r2SCAN+rVV10 gives La4SbTeS2 in Imma a plasma frequency of 2.63 eV, a rms Fermi velocity of 4.02 ×10⁵ m/s, a resistivity times mean free path of 31.3 ×10⁻¹⁶ Ω m², a lowest plasma frequency of 2.37 eV, a highest plasma frequency of 2.96 eV and a resistivity times mean free path along best axis of 24.8 ×10⁻¹⁶ Ω m². DFT (r2SCAN) gives trigonal BaSi2 (uniaxial strain ε = -0.8% along [11-20]) an electron-phonon coupling constant λ of 0.345 and an electrons' mean free path at 300 K of 9.209 nm. MS2 gives Mo3B4 in Immm a density of states within about 0.2 eV of the Fermi level of 0.427 states/eV per atom. DFT (r2SCAN) gives TlAgMoO5 in C2/c a mean Bader basin volume (Tl) of 17.2 Å³, a mean Bader basin volume (Ag) of 21.5 Å³, a mean Bader basin volume (Mo) of 10.8 Å³ and a mean Bader basin volume (O) of 15.5 Å³. r2SCAN+rVV10 gives the tin(101)/1L palladium diselenide junction a unrelaxed work of separation of 0.555 J/m², a spacing of 2.60 Å, a work function of the contact of 4.22 eV and a change of vacuum level on adding the sheet of 0.319 eV. DFT (PBEsol) predicts that Cd4SnSiO8 in F-43m has a lowest optical phonon at the zone centre (negative if imaginary) of 49.94 cm⁻¹ and a birefringence (extraordinary less ordinary index) of 0.000. DFT (PBEsol) predicts that L12 Pt3In in Pm-3m (+2.25% uniaxial strain along [111]) has a density of states within about 0.2 eV of the Fermi level of 0.757 states/eV per atom, a mean Fermi velocity of 3.915 10⁵ m/s, an energy relative to the unstrained cell of 6.117 meV/atom and a uniaxial stress, positive in tension of 5.414 GPa. PBE0 predicts that alpha-Li2IrO3 in C2/m has a bulk modulus of 101 GPa. When it is measured, the bulk modulus is 106 GPa (single crystal, synchrotron single-crystal XRD to 3.8 GPa). hybrid DFT (HSE06) gives a MgSeO4(100) slab in I-4 (5.4 Å thick film) a surface electron affinity of 3.80 eV. r2SCAN+rVV10 with HSE06 band edges predicts that the point defect Ni_Mg in MgHg2Se3 in Imm2 has an emission width at 300 K (electron capture at charge +1) of 0.28 eV. DFT (r2SCAN) gives Mg3ZrCo8 in P3m1 a mean Bader basin volume (Mg) of 5.5 Å³, a mean Bader basin volume (Zr) of 14.3 Å³ and a mean Bader basin volume (Co) of 16.2 Å³. HISS predicts that BeZn2CdSeTe3 in Cm has a bulk modulus of 53 GPa.